Calculated properties

* Cs5BiH2 in Cmcm: r2SCAN+rVV10 field gradient Vzz (Bi) 24.6 ×10²¹ V/m², field gradient's asymmetry (Bi) 0.78, quadrupole coupling size (Bi) 251 MHz, highest NQR line (Bi) 39.6 MHz, field gradient Vzz (H) -0.035 ×10²¹ V/m², field gradient's asymmetry (H) 0.68
* Ca2Ag5F12 in P-1: HSE calculated band gap 1.72 eV
* X2-Y2SiO5, structure relaxed at the r²SCAN level: HSE (remark: on the structure from r²SCAN) electronic permittivity 3.16; vs experimental value: electronic permittivity 3.11 (least principal value, infrared generalized ellipsometry)
* Ce2Pt4ZnPb3 in P-4m2: r²SCAN (remark: doubtful: it includes the strain energy of another functional's geometry) formation energy -0.55 eV/atom
* LaIrAs in P6_3/mmc: r²SCAN interband ε2 (0.5 eV) 37, interband ε2 (0.75 eV) 38, interband ε2 (1 eV) 28, interband ε2 (1.25 eV) 13, interband ε2 (1.5 eV) 11, interband ε2 (2 eV) 10
* MgBeSe2 in I-42d, (110) slab, outermost layer Se, subsurface MgBe: r²SCAN tensile surface stress averaged over directions 0.4 N/m
* DyFe2Co2B in Cmm2: r²SCAN bulk modulus 157 GPa
* Nb3Te on diamond(001): r2SCAN with HSE06 band edges (remark: this method failed its lab check) electron barrier 3.79 eV, hole barrier 1.50 eV